At the HSE level, PbAu2O4 (I4_1/a, #88) shows a calculated energy band gap of 1.71 eV.
According to GGA-PBE, Sc2TaReC4 (Immm, #71) has a calculated energy band gap of 0.00 eV.
At the HSE level, Ge (Ia-3) shows a calculated energy band gap of 0.00 eV.
At the HSE level, Mg2P2Se6 (P-31m, #162) shows a calculated energy band gap of 2.78 eV.
At the an optimally tuned hybrid with spin-orbit coupling level, RaTiO3 (Pm-3m) shows a calculated energy band gap of 2.91 eV.
According to r2SCAN+rVV10, Cs2AgMnCl6 (Fm-3m) has a calculated energy band gap of 0.00 eV.
According to HSE, Fr2CeI4Br2 (I4/mmm, #139) has a calculated energy band gap of 1.78 eV.
According to WC, B2 Mo0.5W0.5 has a calculated energy band gap of 0.00 eV.
At the GGA-PBEsol level, In3P2N (I-4m2, #119) shows a calculated energy band gap of 0.00 eV.
At the r2SCANh level, dolomite-type CaSn(BO3)2 shows a calculated energy band gap of 5.76 eV.
At the HSE level, RaCaSn (P4/nmm, #129) shows a calculated energy band gap of 0.61 eV.
According to r2SCAN+rVV10, SrNi2F6 (P-31m, #162) has a calculated energy band gap of 3.41 eV.
At the r²SCAN level, hcp Zr (+1% equibiaxial strain in (0001)) shows a calculated energy band gap of 0.00 eV. In experiments on unstrained Zr (P63/mmc), the band gap is 0 eV (a metal, no gap).
At the r²SCAN level, LaYNi2P2 (P-3m1, #164) shows a calculated energy band gap of 0.00 eV.
According to HSE, InAl2N3 (P3m1, #156) (+1.5% equibiaxial strain in (0001)) has a calculated energy band gap of 2.37 eV.
At the WC level, YRu2P2 (I4/mmm) (on the lattice of YRu2Ge2) shows a calculated energy band gap of 0.00 eV.
According to GGA-PBE, HfTaNb2N4 (P4mm, #99) has a calculated energy band gap of 0.00 eV.
According to revPBE, Rb2PtC2 (P-3m1, #164) (+1.5% equibiaxial strain in (0001)) has a calculated energy band gap of 1.06 eV.
According to HSE, LaAu3O6 (C2/m, #12) has a calculated energy band gap of 2.53 eV.
According to HSE, CsH (I4_1/amd, #141) has a calculated energy band gap of 3.02 eV. Measurements on CsH (Fm-3m) find a band gap of 4.4 eV (at zero pressure).
According to r²SCAN, CuAu-ordered InGaSb2 (P-4m2) (+3.6% shear strain between [100] and [001]) (remark: doubtful: the gap is so narrow that the bands may be crossed or inverted) has a calculated energy band gap of 0.06 eV. Measurements on unstrained Ga0.5In0.5Sb (alloy, F-43m) find a band gap of 0.34 eV.
According to HSE, CsTlI2F4 (R-3m, #166) has a calculated energy band gap of 3.55 eV.
According to r²SCAN, CaAg2Tl (Fm-3m, #225) has a calculated energy band gap of 0.00 eV.
According to HSE06@PBE, CdZn5O6 (P3m1, #156) has a calculated energy band gap of 1.78 eV.